Calculated properties

We ran r2SCAN+rVV10 on melt-quenched amorphous GeGaTaOx (Ge:Ga:Ta = 73:18:9) (remark: a learned potential made the glass) and found that its dielectric constant (electronic part) is 2.88 and its εs is 7.46.

We ran r2SCAN+rVV10 on Ba2SbCl (space group Pnma) and found that its average Ba Bader charge is 1.37 e, its average Sb Bader charge is -1.89 e and its average Cl Bader charge is -0.86 e.

When BaCa2Ga (space group P4/mmm) is calculated with r2SCAN, the ωp is 3.34 eV, the rms Fermi velocity ⟨v_F²⟩^(1/2) is 4.87 ×10⁵ m/s, the resistivity–mean free path product (ρλ) is 24.3 ×10⁻¹⁶ Ω m², the lowest plasma frequency ωp is 0.77 eV, the plasma frequency along the direction where it is highest is 4.06 eV and the electrical resistivity times electron mean free path (ρ·λ) for transport along the best axis is 16.7 ×10⁻¹⁶ Ω m².

We ran r2SCAN+rVV10 on orthorhombic Cs6Te2Se (space group Immm) and found that its shortest Cs–Se distance is 3.64 angstrom and its shortest Cs–Te distance is 3.81 angstrom.

We ran r2SCAN+rVV10 on tetragonal Tl2TcBr2Cl4 (space group I4/mmm) and found that its effective mass of conduction electrons within the a–b plane is 1.9 mₑ and its electron effective mass along c is 10 mₑ.

We ran r2SCAN+rVV10 on monoclinic FeScAlCrTe6 (space group P2_1) and found that its volume is 30 Å3/atom.

When monoclinic CsH2N (space group Cm) ((100) in-plane biaxial strain of +2%) is calculated with HSE06, the lowest zone-center optical phonon frequency (negative if imaginary) is 32.95 cm-1.

When NaH2N (Fddd) is measured, the highest zone-centre phonon is 3258 cm⁻¹ (powder, 295 K, Raman spectroscopy). When tetragonal NaH2N (space group P-42_1m) is calculated with HSE06+D3 (remark: without LO-TO splitting), the maximum zone-center phonon frequency (no LO-TO splitting) is 3443 cm-1.

We ran r2SCAN+rVV10 with HSE06 band edges on the N_Se defect in monoclinic Na3Tm2InSe6 (space group C2/m) (Wyckoff position 4i (0.25, 0, 0.73), at the chemical potential limit that most favours the defect) and found that its defect formation energy at the valence band maximum (q = +1) is 2.78 eV, its defect formation energy at the valence band maximum (q = 0) is 2.98 eV and its defect formation energy at the valence band maximum (q = -1) is 3.42 eV.

When monoclinic In2GaSb3 (space group C2/m) (Immm configuration) is calculated with PBEsol, the DOS near EF (about ±0.4 eV) is 0.565 states/eV per atom.

We ran r2SCAN+rVV10 on monoclinic CsCuZn2Cl6 (space group C2/c) and found that its E_above_hull is 57 meV/atom, its energy of cohesion is 3.05 eV/atom and its density is 3.08 g/cm³.

We ran r2SCAN+rVV10 on tetragonal Fr2PdCl5 (space group P4/mmm) (remark: without LO-TO splitting) and found that its maximum zone-center phonon frequency (no LO-TO splitting) is 315 cm-1.

We ran r2SCAN on tetragonal La2CuAuAl6 (space group P4mm) and found that its Fermi-level density of states is 0.25 per eV per atom.

We ran r2SCAN on rhombohedral Na4MnIn3Se8 (space group R-3m) and found that its formation energy from the elements is -1.0 eV/atom.

When hexagonal SrAl9ZrO15(BO3) (space group P6_3) is calculated with Boltzmann equation in r2SCAN, the off-diagonal fraction κOD/κL at room temperature (BTE, r2SCAN) is 14.45 %, the κL anisotropy (max/min) at room temperature from the r²SCAN phonon BTE is 1.56, the r2SCAN BTE phonon thermal conductivity κph in the direction of poorest heat conduction at room temperature is 5.99 W m-1 K-1, the mode-averaged phonon linewidth normalized by frequency at room temperature with the r2SCAN meta-GGA is 1.1 % and the average κL (r2SCAN, 300 K) is 7.11 W m-1 K-1.

We ran r2SCAN with spin–orbit coupling on orthorhombic Mn5Fe5Si6 (space group Amm2) and found that its μ₀M_spin is 1.44 T.